{"formula": "Be_Ga substitutional defect at the interface between NiAl(001) and GaAs(001)", "case": "1.56×10¹⁴ per cm²", "xc": "r²SCAN", "remark": "the reference site may not be converged; a lone dopant may differ; an idealized interface; this method failed its lab check on Si and Ge", "interface segregation energy with respect to a bulk-like site in GaAs [eV]": -0.45}
{"formula": "NbO₂", "sg": "P2₁/c, monoclinic", "xc": "HSE06", "calculated minimum direct band gap [eV]": 1.57}
{"formula": "LiAl₂PS₂", "sg": "I4̄m2, tetragonal", "case": "temperature: 300, mass of: Li, mass: 24.3", "xc": "Boltzmann equation in r²SCAN, with Li's mass set to 24.3", "κ_l,avg (300 K, BTE, r2SCAN, mass of one element modified) [W m-1 K-1]": 20.39, "largest eigenvalue of κ_lat (r2SCAN, phonon BTE, T = 300 K, one element's mass altered) [W m-1 K-1]": 25.32, "smallest principal component of the lattice thermal conductivity tensor at 300 K from the Boltzmann transport equation with r²SCAN and a modified mass for one element [W m-1 K-1]": 10.53, "ratio of maximum to minimum directional lattice thermal conductivity at 300 K from the Boltzmann transport equation with r2SCAN and an altered atomic mass for one element": 2.41, "direction-averaged κ_L at 300 K without isotope scattering (r2SCAN phonon BTE, modified atomic mass for one element) [W m-1 K-1]": 20.98, "mean phonon Γ/ω at 300 K (r2SCAN BTE, atomic mass of one species altered) [%]": 0.79}
{"formula": "GaP", "sg": "P4₂/mnm, tetragonal", "xc": "r²SCAN", "average volume per atom [Å³/atom]": 21.4, "experimental value": "GaP (F-43m): volume 20.24 Å³/atom (diffraction)"}